According to r²SCAN+rVV10, the (100) surface of GeSe in Imm2 (11.3 Å film) has a surface ionization potential of 5.25 eV. In experiments on GeSe (orthorhombic layered, Pnma), the surface ionisation energy is 5.12 eV ((100) face, UPS).

At the r²SCAN+rVV10 level, the rhombohedral Ca4SnTe5 (0001) surface in R-3m, #166 shows a surface ionization potential of 4.94 eV.

According to DFT-r2SCAN, the (110) surface of rutile HfO2 in P42/mnm has a surface ionization potential of 7.48 eV.

At the r²SCAN+rVV10 level, the chalcopyrite CuGaTe2 (1 1 0) surface in I-42d, #122 shows a surface ionization potential of 4.88 eV.

According to r²SCAN+U, the schafarzikite-type MnSb2O4 (1 1 0) surface (O termination above Sb and O, from the bulk band edges) has a surface ionization potential of 5.67 eV.

At the DFT-HSE06 level, the monoclinic LaCuTeS (0 1 0) surface in P21/c, #14 (La termination above Te, from the bulk band edges) shows a surface ionization potential of 3.48 eV.

According to r²SCAN+rVV10, the orthorhombic LaCuTe2 (1 0 1) surface in Pnma, #62 has a surface ionization potential of 5.01 eV.

At the EV93 level, the tetragonal ZnHfN2 (1 1 0) surface in I-42d, #122 (9.9 Å thin film) shows a surface ionization potential of 3.42 eV.

At the DFT-r2SCAN level, the (001) surface of Rb2UO2Cl4·2H2O in P-1 (ending in OH over ClH, from the bulk band edges) shows a surface ionization potential of 7.72 eV.

At the r²SCAN+rVV10 level, the tetragonal Y2O2Se (1 0 3) surface in I4/mmm, #139 shows a surface ionization potential of 4.31 eV.

At the DFT-r2SCAN level, the monoclinic Zn3Ta2O8 (0 0 1) surface in C2/c, #15 (a half-occupied layer of Zn termination above 2 O, from the bulk band edges) shows a surface ionization potential of 7.11 eV.

According to DFT-HSE06, the tetragonal Ba3ZrS5 (1 1 0) surface in I4/mcm, #140 (Ba2S2 termination above BaS2, from the bulk band edges) has a surface ionization potential of 4.93 eV.

At the DFT-r2SCAN level, the monoclinic Ga2Si2O7 (1 0 0) surface in P21/c, #14 shows a surface ionization potential of 8.45 eV.

According to DFT-HSE06, the tetragonal CdGeN2 (0 0 1) surface in I-42d, #122 (a half-occupied layer of N termination above CdGe, from the bulk band edges) has a surface ionization potential of 7.43 eV.

At the DFT-r2SCAN level, the (102) surface of MgZn2BeO4 in I-42m shows a surface ionization potential of 6.03 eV.

According to HISS+SOC, the rhombohedral ZnGa4As4S (11-20) surface in R3m, #160 (6.0 Å thin film) has a surface ionization potential of 5.78 eV.

At the DFT-r2SCAN level, the rhombohedral YIn(BO3)2 (10-14) surface in R-3, #148 (O termination above O and YInB2O2, from the bulk band edges) shows a surface ionization potential of 7.12 eV.

At the DFT-HSE06 level, the (110) surface of BaMg2Si2O7 in C2/c (ending in half a plane of O over O, from the bulk band edges) shows a surface ionization potential of 8.00 eV.

According to r²SCAN+rVV10, the rhombohedral Cs3Zr7BCl20 (0001) surface in R-3c, #167 (Cl termination above ZrCl7 (out of ZrCl12) and 3 Zr, from the bulk band edges) has a surface ionization potential of 5.88 eV.

At the r²SCAN+SOC level, the tetragonal LaTiAlGe2 (1 0 0) surface in I-4m2, #119 (4.1 Å thin film) shows a surface ionization potential of 4.45 eV.

According to DFT-r2SCAN, the orthorhombic Tl2Cu2GeTe4 (0 1 0) surface in Fmm2, #42 has a surface ionization potential of 3.90 eV.

According to HISS, the (110) surface of half-Heusler ZrPdGe in F-43m (4.3 Å film) has a surface ionization potential of 4.35 eV.

At the DFT-r2SCAN level, the (010) surface of Gd2NCl3 in Pbcn (ending in 0.5 Cl (out of NCl) over Gd, Cl, NCl0.5 (out of NCl) and Cl, from the bulk band edges) shows a surface ionization potential of 6.31 eV.

At the DFT-HSE06 level, the cubic Na2Te (3 3 1) surface in Fm-3m, #225 (Na termination above Te, from the bulk band edges) shows a surface ionization potential of 5.04 eV.